Computed values

formula; symmetry; method; mean atomic volume [Å3/atom]; lab value
CdAl2Te4; P-42m; HSE06+D3; 30.7; -
Y2Sc5Cl10; Cm; DFT (r2SCAN); 26.3; -
ordered Mg0.75Hg0.25; P6_3/mmc; r2SCAN+rVV10; 21.4; volume 22.16 Å³/atom (diffraction)
Na6MnS4; P6_3mc; DFT (r2SCAN); 21.9; volume 22.37 Å³/atom (diffraction)